- cubic Lu2O3: rev-vdW-DF2 isotropic shear modulus 70.5 GPa, isotropic Young's modulus 185 GPa, isotropic Poisson's ratio 0.310, elastic constant C11 241 GPa, elastic constant C12 122 GPa, elastic constant C13 122 GPa; vs experiment: shear modulus 69.31 GPa (Mn2O3 type, polycrystal, 293 K, 96% dense, resonance), Young's modulus 204 GPa (powder, sonic resonance), Poisson's ratio 0.3 (ceramic)
- cubic Y2O3 [Ia-3, #206]: revTPSS isotropic shear modulus 62.6 GPa, isotropic Young's modulus 164 GPa, isotropic Poisson's ratio 0.307, elastic constant C11 210 GPa, elastic constant C12 106 GPa, elastic constant C13 106 GPa; vs experiment: shear modulus 69.6 GPa (ceramic, 298 K, extrapolated to zero porosity), Young's modulus 175 GPa (298 K), Poisson's ratio 0.3 (polycrystal, 99.99% dense, ultrasonic pulse-echo), C11 223.6 GPa (single crystal, 295 K, Brillouin spectroscopy), C12 112 GPa (cubic)
- scheelite-type BaMoO4: LAK isotropic shear modulus 26.9 GPa, isotropic Young's modulus 71.2 GPa, isotropic Poisson's ratio 0.325, elastic constant C11 102 GPa, elastic constant C12 60.3 GPa, elastic constant C13 49.3 GPa
- CoCO3 [R-3c]: PBE0 isotropic shear modulus 60.6 GPa, isotropic Young's modulus 157 GPa, isotropic Poisson's ratio 0.296, elastic constant C11 260 GPa, elastic constant C12 108 GPa, elastic constant C13 78.0 GPa